DFT results

perovskite calcium stannate was studied in G0W0@r2SCAN, where its calculated G₀W₀ gap equals 4.88 eV. Experiment gives it a band gap of 4.6 eV (powder, diffuse reflectance).
cubic Ge3Sb4O12 (I-43d) was studied in G0W0@r2SCAN, where its calculated G₀W₀ gap equals 5.60 eV.
monoclinic Ca2Cl3F (C2/m) was studied in G0W0@r2SCAN, where its calculated G₀W₀ gap equals 8.37 eV.